K3La3HfSe8 [R-3m] by HSE06 → calculated electronic band gap 2.51 eV
RhPTe [No. 14] by HSE06 → calculated electronic band gap 0.52 eV
SrCdSbH [P3m1] by HSE06 → calculated electronic band gap 1.73 eV
Ba2V2O7 [P-1] by r2SCAN → calculated electronic band gap 3.92 eV [experiment: band gap = 3.09 eV (powder, UV-visible absorption edge)]
K2FePuO6 [No. 225] by HSE06 → calculated electronic band gap 2.55 eV
Ca3Ti5O12 [No. 15] by HSE06 → calculated electronic band gap 2.36 eV
Sr2Ga2O5 [No. 61] by HSE06 → calculated electronic band gap 4.82 eV
wurtzite CdSe [P63mc], on the r2SCAN+rVV10 structure by PBEsol with ACBN0's U's → calculated electronic band gap 1.86 eV [experiment: band gap = 1.8 eV (0 K)]
Cu2Se [No. 12] by r2SCAN+rVV10 → calculated electronic band gap 0.00 eV [experiment: Cu2Se (phase not stated): band gap = 1.23 eV]
Ac3MoN5 [No. 140] by HSE06 → calculated electronic band gap 1.51 eV
MgAs2O6 [No. 162] by HSE06 → calculated electronic band gap 5.29 eV
AuGa2Cl8 [No. 12] by HSE06 → calculated electronic band gap 1.81 eV
Sr7LaTi2V6O24 [R-3m] by r2SCAN → calculated electronic band gap 0.00 eV
MnAlCl5 [No. 15] by HSE06 → calculated electronic band gap 5.21 eV
MnCoNi2 [No. 47], +1.5% (001) biaxial strain, out-of-plane dimension fixed by LDA → calculated electronic band gap 0.00 eV
In4WO5 [No. 87] by HSE06 → calculated electronic band gap 0.00 eV
BiCrGeO5 [P-1] by r2SCAN+U → calculated electronic band gap 2.26 eV
BaPdCdGa [No. 160], in the BaPdInGa lattice by HSE06 → calculated electronic band gap 0.00 eV
Ag2PbPuBr8 [No. 2] by HSE06 → calculated electronic band gap 0.92 eV
Cu6SnWSe4S4 [No. 44], ε_biax = +2.4% in the (010) plane by TM → calculated electronic band gap 0.39 eV
TiV2O7 [No. 205] by HSE06 → calculated electronic band gap 3.43 eV
AlGeTe3 [No. 162] by DD-r2SCANH with spin-orbit coupling → calculated electronic band gap 1.55 eV
Y2Mo4O15 [No. 14], at the r²SCAN equilibrium geometry by PBE0 → calculated electronic band gap 5.57 eV [experiment: optical gap = 3.5 eV (roughly, from a Tauc plot for an indirect gap, at an unstated temperature, by diffuse reflectance, on a powder)]
Ba3Pt2 [No. 166] by r2SCAN+rVV10 → calculated electronic band gap 0.00 eV
normal spinel Mg2TiO4 [No. 227] by HSE06 → calculated electronic band gap 6.40 eV
C11H7N [No. 4] by HSE06 → calculated electronic band gap 3.34 eV
Ta2Ni2Pt [No. 127] by r2SCAN → calculated electronic band gap 0.00 eV
Tl2SrUF8 [No. 47] by HSE06 → calculated electronic band gap 3.53 eV
Cd2Si2P3Bi [No. 5] by r2SCAN+D3(BJ)-ATM → calculated electronic band gap 0.86 eV
Ce2NiRu [No. 14] by r2SCAN → calculated electronic band gap 0.00 eV
Cr2PSe6 [P-31m] by r2SCAN+rVV10 → calculated electronic band gap 0.00 eV
K3F2Br [Immm], +1.5% uniaxial strain along [100] by HSE06 → calculated electronic band gap 5.83 eV